Calculated properties

Compound; Space group; System; Method; Remark; Result; experiment
K₃Ni₂O₄; P2₁/m, No. 11; -; r2SCAN+U shifted to the HSE06 gap; -; "long-wavelength refractive index 1.93; electronic dielectric constant 3.73; refractive index n (λ = 589 nm) 2.18; double refraction at long wavelengths 0.403; birefringence value (Δn) at λ = 589 nm 0.818; direct absorption onset at α = 1 μm⁻¹ 2.29 eV"; -
K₂LiCoF₆; Immm, No. 71; -; r2SCAN+U; -; net magnetization 0.00 μB per atom; -
InP₃ (indium triphosphide); R-3m, No. 166; electrons in the conduction band; r2SCAN + SOC; The undoped crystal's own electrons and holes change the coefficient by 10 μV/K or more up to 10²⁰ per cm³ at 300 K, up to 10²⁰ at 600 K and up to 10²⁰ at 900 K, and the second set's often at heavier doping and lower temperature too. Those values, of which some even have their sign reversed, hang on the overlap, and on giving electrons and holes the same relaxation time. r2SCAN can close a real gap. HSE06 gives these bands no gap; "thermoelectric power at 300 K and a carrier density of 1e+18 cm⁻³ 13 uV/K; thermoelectric power at 300 K and a carrier density of 1e+19 cm⁻³ 13 uV/K; thermoelectric power at 300 K and a carrier density of 1e+20 cm⁻³ 9 uV/K; thermoelectric power at 300 K and a carrier density of 1e+21 cm⁻³ -11 uV/K"; -
NiP₂ (nickel diphosphide); Pnnm, No. 58; -; r2SCAN; -; ρ × λ (worst axis) 38.3 ×10⁻¹⁶ Ω m²; -
YHfPt; Pnma; -; r2SCAN; -; "mean atoms-in-molecules (AIM) charge on Y 1.62 e; mean atoms-in-molecules (AIM) charge on Hf 1.40 e; mean atoms-in-molecules (AIM) charge on Pt -3.02 e"; -
MnPt₃O₆; Cmmm, No. 65; -; r2SCAN; -; cohesive energy with SOC 4.52 eV per atom; -
Rb₃ScPu₂S₆; C2/m, No. 12; -; r2SCAN+rVV10 shifted to the HSE06 gap; -; "index of refraction at 589 nm for light polarized perpendicular to the ab-plane 2.12; refractive index n along [100] at λ = 589 nm 2.38; index of refraction along b at a wavelength of 589 nm 2.42"; -
Ba₄SSe₃; R-3m, No. 166; (11-20) facet, 4.6 Å slab; SOGGA; doubtful: it includes the strain energy of another functional's geometry; surface energy 0.53 J m-2; -
SrSn2As2; R-3m; 119Sn Mössbauer spectrum; r2SCAN+rVV10; -; "Sn Mössbauer isomer shift with respect to CaSnO₃ or SnO₂ 2.78 mm/s; Sn quadrupole splitting 0.59 mm/s; EFG V_zz (Sn) -7.17 ×10²¹ V/m²; asymmetry parameter of the electric field gradient at Sn 0.00"; -
B2 HfRu; Pm-3m, No. 221; -; PBEsol; -; cell volume per atom 16.4 Å³ per atom; volume = 16.90 Å³/atom (diffraction)
VCrMn; P4mm; -; r2SCAN; -; "shortest Cr–Cr bond length 2.57 angstrom; shortest V–Cr bond length 2.57 angstrom; shortest V–Mn bond length 2.57 angstrom"; -
Zr₃AlC; Pm-3m, No. 221; -; PET-MAD-S 1.6 (machine-learned potential); -; lowest zone-center optical phonon frequency (negative if imaginary) 182.4 cm⁻¹; -
ZrNi3Si2; C2/m; -; r2SCAN; -; "shortest Ni–Si bond length 2.18 angstrom; shortest Zr–Ni bond length 2.79 angstrom; shortest Zr–Si bond length 2.80 angstrom"; -
SrCdBiH; P4/nmm, No. 129; -; r2SCAN shifted to the HSE06 gap; -; "calculated absorption threshold measured from the band-gap energy 0.53 eV; direct absorption onset at α = 10 μm⁻¹ 2.02 eV; direct optical absorption coefficient α at λ = 589 nm 13 per μm; theoretical maximum power conversion efficiency of a 0.5 μm thick solar cell from direct absorption 18.4 %"; -
NiAs-type NiTe; P63/mmc; -; r2SCAN; -; bulk modulus K 54 GPa; bulk modulus = 103 GPa
NaAg₂AsCl₆; R3, No. 146; -; r2SCAN+rVV10; -; "mean atoms-in-molecules (AIM) charge on Na 0.88 e; mean atoms-in-molecules (AIM) charge on Ag 0.63 e; mean atoms-in-molecules (AIM) charge on As 1.37 e; mean atoms-in-molecules (AIM) charge on Cl -0.58 e"; -
Rh2SnBi; Pmc21; -; r2SCAN; -; "Bi 6s PDOS per atom integrated over occupied states 1.7; band center ε_6s − E_F of occupied Bi states -11.51 eV; Bi 6p PDOS per atom integrated over occupied states 3.0; band center ε_6p − E_F of occupied Bi states -3.71 eV"; -
LaEuPd₄P₄; P4/mmm, No. 123; -; r2SCAN; -; "Bader volume averaged over La sites 20.0 Å^3; Bader volume averaged over Eu sites 17.7 Å^3; Bader volume averaged over Pd sites 17.0 Å^3; Bader volume averaged over P sites 17.0 Å^3"; -
BaMgAu; P4/nmm, No. 129; -; r2SCAN+SOC; -; calculated VBM–CBM gap 0.00 eV; -
Pd₂Te; P6₃/mmc, No. 194; -; HISS; -; calculated VBM–CBM gap 0.00 eV; -
TiBi₄; C2/c, No. 15; (001) facet, 9.0 Å slab; r2SCAN+SOC; -; average DOS within approximately ±0.2 eV of the Fermi level 0.621 states/eV per atom; -
AgPtAsS₂; Cmc2₁, No. 36; electrons in the conduction band; r2SCAN + SOC; The undoped crystal's own electrons and holes change the coefficient by 10 μV/K or more up to 10¹⁸ per cm³ at 300 K, up to 10¹⁹ at 600 K and up to 10²⁰ at 900 K, and the second set's often at heavier doping and lower temperature too. Those values hang on the gap, and on giving electrons and holes the same relaxation time. r2SCAN usually makes a gap too narrow. HSE06 gives these bands a gap of 0.69 eV; "thermoelectric power at 600 K and a carrier density of 1e+18 cm⁻³ -127 uV/K; thermoelectric power at 600 K and a carrier density of 1e+19 cm⁻³ -265 uV/K; thermoelectric power at 600 K and a carrier density of 1e+20 cm⁻³ -215 uV/K; thermoelectric power at 600 K and a carrier density of 1e+21 cm⁻³ -97 uV/K"; -
ZnIn₂VO₆; P1, No. 1; -; HSE06; -; largest sphere-integrated V moment magnitude 0.76 μB; -
CuGeF₅; Immm, No. 71; -; r2SCAN; -; "energy above the convex hull 90 meV atom⁻¹; E_coh per atom 3.90 eV per atom; density 4.19 g/cm3"; -